{"formula": "LiCrTe2 (P-3m1, 4 atoms per cell, 1.8 K, neutron powder diffraction)", "source": "measured", "cell volume V": "89.12 Å³, or 22.28 Å³ per atom"}
{"formula": "NdCo2P2 (I4/mmm, 10 atoms per cell, 2 K, neutron powder diffraction)", "source": "measured", "cell volume V": "145.9 Å³, or 14.59 Å³ per atom"}
{"formula": "Er5Sb3 (Pnma, Z = 4, diffraction)", "source": "measured", "cell volume V": "853.1 Å³, or 26.66 Å³ per atom"}
{"formula": "AuZn (Pm-3m, 2 atoms per cell, single crystal, 286 K, X-ray diffraction)", "source": "measured", "cell volume V": "31.29 Å³, or 15.65 Å³ per atom"}